Simulation summary

1. tetragonal CoAl2 (P4/mmm, #123): r²SCAN Al quadrupolar coupling magnitude 20.7 MHz, highest pure quadrupole resonance frequency of aluminum 5.97 MHz
2. BaZnOS(010) grown on GaAs(100): r2SCAN+rVV10 ideal work of separation (W_sep) 0.531 J m⁻², shortest interfacial contact distance 2.65 Å, interface dipole Δ -0.489 eV
3. tetragonal GaGe2Bi (I-42d, #122): r2SCAN+rVV10 V/N 27.1 Å³ per atom
4. beta-silver bismuth selenide: r²SCAN calculated direct band gap 1.18 eV, calculated energy gap including spin-orbit interaction 0.22 eV; vs lab value: AgBiSe2 (P-3m1): band gap = 0.6 eV (at an unstated temperature)
5. tetragonal Zr2Al (I4/mcm, #140), same cell size and shape as Zr2Si: r²SCAN (remark: without LO-TO splitting) top zone-centre optical mode 405 cm-1
6. cubic TbHg (Pm-3m, #221): r²SCAN spectral position of the reflectivity minimum 630 nm, reflectance at the dip 48 %
7. MgCrRh4In2 (P4/mmm): r2SCAN + spin-orbit coupling Rh orbital moment for magnetization along the c axis 0.011 μ_B, orbital moment of Rh for a-axis magnetisation 0.006 μ_B
8. orthorhombic VW4Mo4 (Fmmm, #69): r²SCAN partial DOS of V 3d states at EF per eV and V atom 0.50, partial DOS of W 5d states at EF per eV and W atom 0.29, partial DOS of Mo 4d states at EF per eV and Mo atom 0.34
9. monoclinic Mg3Pd4Ga7 (C2/m, #12): r²SCAN average Bader volume per Mg atom 6.5 Å3, average Bader volume per Pd atom 22.6 Å3, average Bader volume per Ga atom 18.5 Å3
10. orthorhombic Sm2Pt3Ge5 (Ibam, #72): r²SCAN D_calc 11 g/cm^3
11. cubic Sc2O3 (scandium oxide) (Ia-3, #206), interstitial Hf diffusion, bixbyite, charge state +4: HSE (remark: In r2SCAN another form that isn't compact lies up to 0.1 eV below the one that the barrier counts from) migration barrier for 3D diffusion 2.90 eV
12. P-3m1 HfS2(0001) on P41212 SiO2(101): r2SCAN+rVV10 shortest interfacial contact distance 1.93 Å, interface dipole Δ -1.76 eV
13. SrMn(CO3)2 (R-3): r2SCAN+U V/N 12.1 Å³ per atom
14. trigonal AgGaP2Se6 (P-31c, #163), Br atom occupying a Se lattice site (BrSe), growth conditions most conducive to defect formation: r2SCAN+rVV10 with HSE06 band edges formation energy at the VBM for charge state +1 0.51 eV
15. WSeS on PdSe2: r2SCAN+rVV10 interlayer binding energy 15.8 meV Å⁻², interlayer spacing 3.30 Å, interface dipole Δ 0.00785 eV
16. monoclinic ZnGa2SnN4 (Pc, #7), (230) surface plane: r²SCAN surface energy σ 1.70 J m⁻²
17. YSc2Si4 (Immm): r²SCAN C11 218 GPa, C12 74.8 GPa, C13 41.4 GPa, C22 162 GPa, C23 43.8 GPa, C33 244 GPa
18. monoclinic NiP2S6 (C2, #5), calculated at 300 K: r2SCAN+rVV10 median heat-carrier speed in the least thermally conductive direction 1.8 km s⁻¹, median τ of heat-carrying phonons along the direction of lowest κ 39 ps
19. rhombohedral Ce2Rh3Be (R-3m, #166): r²SCAN number of 5d electrons per cerium atom in filled states 2.4, centre of gravity of the occupied Ce 5d states with respect to the Fermi energy -2.89 eV, number of 4f electrons per cerium atom in filled states 1.1, centre of gravity of the occupied Ce 4f states with respect to the Fermi energy -1.04 eV, number of 4d electrons per rhodium atom in filled states 8.2, centre of gravity of the occupied Rh 4d states with respect to the Fermi energy -2.80 eV
20. tetragonal Cd2GeSiP4 (I-4, #82): GGA-PBEsol electron effective mass m* 0.24 m_0
21. orthorhombic Li3RhH4 (Cmcm, #63), mobile electrons: r2SCAN + spin-orbit coupling (remark: The undoped crystal's own electrons and holes change the coefficient by 10 μV/K or more up to 10¹⁹ per cm³ at 600 K and up to 10¹⁹ at 900 K, and the second set's often at heavier doping and lower temperature too. Those values hang on the gap, and on giving electrons and holes the same relaxation time. r2SCAN usually makes a gap too narrow. HSE06 gives these bands a gap of 1.00 eV) (PF/τ)_max (300 K) 16 ×10¹⁰ W/(m K² s), (PF/τ)_max (600 K) 49 ×10¹⁰ W/(m K² s), (PF/τ)_max (900 K) 84 ×10¹⁰ W/(m K² s)
22. trigonal MgCoTeO6 (P-31c, #163): r2SCAN+U absolute local spin moment on Co including SOC 0.93 μ_B
23. As2Sb2STe5, isolated sheet: HSE ionisation energy 4.77 eV
24. orthorhombic BaZnF4 (barium zinc fluoride) (Cmcm, #63): PET-MAD-S 1.6 (machine-learned potential) E_f -3.44 eV atom⁻¹